Computed values

compound; symmetry; case; method; remark; result; expt.
Mg2CdZnTe4; P-4m2; +3% biaxial strain in the (110) plane, other dimensions held; N12-SX; -; calculated E_gap 2.15 eV; -
Pd3Ag2Cu2; C2/m; -; DFT-r2SCAN; -; bulk modulus K 150 GPa; -
Sr2Pd3Sn4Bi; P-4m2; -; DFT-r2SCAN; -; electronic DOS at the Fermi energy 0.37 per eV per atom; -
SrBaGe3; C2/c, monoclinic; tin replacing germanium (Sn_{Ge}) (site 2 of 3), sublattice concentration 1/18; rev-vdW-DF2; doubtful: it includes the strain energy of another functional's geometry; substitution energy E_sub 0.10 eV; -
Ir2ZrK3O9; P6_3/mmc, hexagonal; 300 K; DFT-r2SCAN; -; "third-order anharmonic force in classically sampled thermal configurations as a percent of the harmonic force 17; percentage share of four-phonon interactions in the scattering of heat-conducting phonons 8; Wigner coherence term as a percentage of total κ_L 9"; -
Pt4NiLa2Sb3; P-4m2, tetragonal; -; DFT-r2SCAN; -; "principal EFG component V_zz at the La site 2.08 ×10²¹ V/m²; η of the EFG at La 0.47; La NQCC (absolute value) 10.4 MHz; maximum lanthanum nuclear quadrupole resonance (NQR) frequency 2.17 MHz; principal EFG component V_zz at the Ni site -2.86 ×10²¹ V/m²"; -
kyawthuite (BiSbO4); -; antimony-on-bismuth antisite (Sb_{Bi}); r²SCAN with HSE06 band edges; -; "number of unpaired electrons in the +1 charge state 1; number of unpaired electrons in the 0 charge state 0.00"; -
Sr3VB3O9; R-3, rhombohedral; 300 K; r²SCAN+U; -; "median phonon MFP for thermal transport 19 nm; median phonon group velocity (heat-carrying modes) 3.3 km/s; median τ_ph (heat carriers) 5.9 ps"; -
Rh2ScP2; I4/mmm, tetragonal; -; DFT-r2SCAN; -; "unscreened plasma frequency 4.26 eV; rms electron group velocity at E_F 4.97 ×10⁵ m/s; ρ_0λ product 15.3 ×10⁻¹⁶ Ω m²; ω_p,min 2.88 eV; largest intraband plasma frequency 6.15 eV; ρ × λ (best axis) 7.57 ×10⁻¹⁶ Ω m²"; -
Al8GaPd2; C2/m, monoclinic; -; DFT-r2SCAN; -; "unscreened plasma frequency 4.67 eV; rms electron group velocity at E_F 7.82 ×10⁵ m/s; ρ_0λ product 19.0 ×10⁻¹⁶ Ω m²; ω_p,min 4.13 eV; largest intraband plasma frequency 5.37 eV; ρ × λ (best axis) 15.2 ×10⁻¹⁶ Ω m²"; -
CuGe3N4; Aea2; -; Meep, on r²SCAN+rVV10 with the gap of HSE06; -; "wire-grid polarisation extinction ratio for 193 nm light 34.3 dB; wire-grid polarizer transmittance at 193 nm 24 %"; -
HfZrTi2O8; Cm; -1.6% biaxial strain in the (001) plane; SevenNet-l3i5 (machine-learned potential); -; volume per atom 13.1 Å³ per atom; -
Ni4Ca2SiP3; P4mm, tetragonal; -; DFT-r2SCAN; -; average interband dielectric loss factor ε″ over the 800–2500 nm band 24; -
Ga5Cu6Mg2; Pm-3, cubic; -; DFT-r2SCAN; -; "n(Cu 3d) per atom summed over filled states 9.7; centroid of the occupied Cu 3d PDOS (E_F = 0) -3.63 eV; n(Ga 4s) per atom summed over filled states 1.3; centroid of the occupied Ga 4s PDOS (E_F = 0) -6.80 eV; n(Ga 4p) per atom summed over filled states 2.7; centroid of the occupied Ga 4p PDOS (E_F = 0) -3.87 eV"; -
Ti2Pb; Cmcm; -; DFT-HSE06; doubtful: it relaxed to a cell whose proportions differ from the given one's by over 8%; average DOS within approximately ±0.2 eV of the Fermi level 0.743 states/eV per atom; -
BiCdKCl6; P312, trigonal; -; EV93; -; "⟨ε_∞⟩ 2.941; directionally averaged long-wavelength refractive index 1.715; linear birefringence (e-ray index minus o-ray index) -0.139"; -
Cu3(TeO3)2F2; C2/m; -; r²SCAN+rVV10; -; calculated E_gap 1.23 eV; -
Ta10MoW; C2/m; -; PET-MAD-S 1.6 (machine-learned potential); -; lowest optical-branch frequency at the BZ center (negative for an imaginary mode) 71.54 cm^-1; -
GaAlCl4; Pnna; -; r²SCAN+rVV10; -; "principal EFG component V_zz at the Ga site 0.57 ×10²¹ V/m²; η of the EFG at Ga 0.38; Ga NQCC (absolute value) 2.37 MHz; maximum gallium nuclear quadrupole resonance (NQR) frequency 1.21 MHz; principal EFG component V_zz at the Al site -0.59 ×10²¹ V/m²; η of the EFG at Al 0.35"; -
C2H5ClCuO4; P21/c; -; r²SCAN+rVV10; -; "electron DOS effective mass 9.1 m_0; N_C (300 K) 6.9e+20 cm^-3; energy separation to the next conduction band of the same spin 0.00 eV; energy distance to the bottom of the conduction band of opposite spin 3.28 eV; m_h* 4.6 m_0; hole DOS effective mass 5.4 m_0"; -
NbOsBi; F-43m; -; DFT-HSE06; -; lowest optical-branch frequency at the BZ center (negative for an imaginary mode) 166.7 cm^-1; -
GeBi2Te4; I-4m2, tetragonal; -; LAK; doubtful: it includes the strain energy of another functional's geometry; formation energy from the elements 0.07 eV atom⁻¹; GeBi2Te4 (alloy, R-3m): formation enthalpy = -114 kJ/mol, or -0.1688 eV/atom (quantitative DTA)
RbInW2O8; P2/c; (010) surface; r²SCAN+rVV10; -; "depth of the valence band maximum below the vacuum level in semilocal DFT 6.81 eV; CBM depth below vacuum (semi-local functional) 3.19 eV"; -
ordered Mg0.5Hg0.25Zn0.25S; I-42m, tetragonal; 300 K; DFT-r2SCAN; -; "third-order anharmonic force in classically sampled thermal configurations as a percent of the harmonic force 23; percentage share of four-phonon interactions in the scattering of heat-conducting phonons 24; Wigner coherence term as a percentage of total κ_L 4"; -